Calculations on BaRh2BiSb (space group P21/m) with DFT (r2SCAN) yield a DOS at E_F with SOC of 0.60 per eV per atom.

Calculations on Sc2MgAl9 (space group P4/mmm) with DFT (r2SCAN) yield a Re(ε) at 633 nm of -4.2 and an imaginary dielectric function ε_2(633 nm) of 48.

Calculations on CdSe (space group I4/m) with r2SCAN + spin-orbit coupling yield a spin splitting of the valence band of 0.00 meV, a linear-in-k valence-band spin-splitting parameter of 0.00 eV Å, a SOC-induced conduction-band spin splitting of 0.00 meV and a conduction band spin splitting parameter α_c of 0.00 eV Å.

Calculations on Na3Ba3As2Bi (space group P-62m) (at 3 GPa) with DD-r2SCANH yield a calculated electronic band gap of 1.6 eV.

With r2SCAN+rVV10, we obtain for Y2BiSe (space group R-3m) a shear modulus of 42.7 GPa, a modulus of elasticity of 107 GPa, a Poisson coefficient of 0.25, a crystallographic density D_x of 7.09 g/cm3, a bulk modulus −V(∂P/∂V) of 71.3 GPa and a universal elastic anisotropy index of 1.3.

With DFT (r2SCAN), we obtain for Zn4Ga (space group C2/m) a bulk modulus B_0 of 73 GPa.

With PBEsol+DMFT, we obtain for a (10-10)-oriented W2Fe3P surface (space group P63/mmc) (12.3 Å film) a highest long-lived on-site d-electron moment in the paramagnetic (PM) phase of 1.784 μB, a highest instantaneous on-site magnetic moment of the d electrons of 2.324 μB and a mass enhancement m*/m of 2.161.

Calculations on Cs2Te2S (space group Pnma) with r2SCAN+rVV10 yield a shear modulus of 8.9 GPa and a modulus of elasticity of 22.3 GPa.

Calculations on Mg2CrTaN4 (space group P2/m) (-0.75% uniaxial strain along [100]) with hybrid DFT (HSE06) yield a magnetic moment per atom of 0.0 μB per atom.

With PBEsol + spin-orbit coupling, we obtain for NiIrZn2 (space group P4/mmm) a critical temperature T_c (Coulomb pseudopotential μ* = 0.10) of 0.00 K and a critical temperature T_c (Coulomb pseudopotential μ* = 0.16) of 0.00 K.

Calculations on Cu3SbS4 (space group P-43m) (on the lattice of Cu3AsS4) with DFT (PBEsol) (remark: without LO-TO splitting) yield a highest-frequency Γ mode without LO–TO splitting of 343 cm⁻¹. Experimentally, Cu3SbS4 (I-42m) has a highest zone-centre phonon of 344 cm⁻¹ (film, Raman).

With hybrid DFT (HSE06), we obtain for Ba2BeH6 (space group P-3m1) a calculated electronic band gap of 3.0 eV.

Calculations on NaGaCr2O8 (space group C2/m) with r2SCAN shifted to the HSE06 gap yield a direct absorption onset at α = 1 μm⁻¹ of 3.69 eV, a calculated energy difference ΔE (absorption onset minus band gap) of 0.08 eV, a direct absorption onset at α = 10 μm⁻¹ of 3.98 eV, a coefficient of direct absorption for 589 nm light of 0.00 per μm and an ideal solar cell efficiency η (thickness L = 0.5 μm, direct absorption) of 0.6 %.

With DFT-LDA, we obtain for a neutral vanadium-on-rhodium antisite in V7Rh (space group Im-3m) (32-atom cell) a D(E) averaged from about 0.4 eV below to about 0.4 eV above E_F of 1.332 states/eV per atom.

With DFT (r2SCAN), we obtain for Y5Si2Se2 (space group Cmce) a ΔH_f of -1.3 eV atom⁻¹.

Calculations on C10H11Br2CuNO5S (space group P-1) with r2SCAN+rVV10 yield an average partial charge on nitrogen by Bader partitioning of -1.26 e, an average partial charge on hydrogen by Bader partitioning of 0.13 e, an average partial charge on copper by Bader partitioning of 1.22 e, an average partial charge on carbon by Bader partitioning of 0.20 e, an average partial charge on oxygen by Bader partitioning of -1.31 e and an average partial charge on sulfur by Bader partitioning of 3.32 e.

Calculations on LiCaGaF6 (space group P-31c) (at 300 K) with DFT (r2SCAN) yield a cutoff frequency for 50% of the phonon heat transport in 100 nm grains of 69 cm⁻¹ and a cutoff frequency for 90% of the phonon heat transport in 100 nm grains of 194 cm⁻¹.

With DFT (r2SCAN), we obtain for SrMn3HfN5 (space group P4/nmm) a maximum local magnetic moment of 3.30 μB, a saturation magnetization of 0.01 T, a magnitude of the spin polarization at the Fermi level of 3 % and an E(lowest non-FM order) − E(FM) of -130 meV per magnetic atom.

With DFT (r2SCAN), we obtain for Ga2ScAlO6 (space group R3) a bulk modulus B_0 of 221 GPa.

Calculations on Rb2PoBr2Cl4 (space group I4/m) with r2SCAN + spin-orbit coupling yield a spin splitting of the valence band of 0.00 meV, a linear-in-k valence-band spin-splitting parameter of 0.00 eV Å, a SOC-induced conduction-band spin splitting of 0.00 meV and a conduction band spin splitting parameter α_c of 0.00 eV Å.

With DFT (r2SCAN), we obtain for Zr9O2N4 (space group P-3c1) an unscreened Drude plasma energy of 2.72 eV, a lowest unscreened intraband plasma energy over electric-field directions of 2.51 eV, an energy of the lowest plasmon mode of 13.90 eV, an α_s (opaque sample) of 49 %, a light transmittance τ_v of a 10 nm layer of 33 % and a bandwidth of hyperbolic dispersion of 0.00 eV.

Calculations on ThCF (space group C2/m) with DFT (r2SCAN) yield a DOS at E_F with SOC of 0.21 per eV per atom.

With hybrid DFT (HSE06), we obtain for La8Ga7RhO24 (space group P-1) an atomic volume of 12 Å³/atom.

Calculations on Al2Te3 (space group Cc) with hybrid DFT (HSE06) yield an ion-clamped dielectric constant of 7.15, a refractive index of 2.67, a birefringence magnitude of 0.049, an optical reflectivity at photon energies below E_g of 0.208 and an α_e of 25.4 Å³ per formula unit.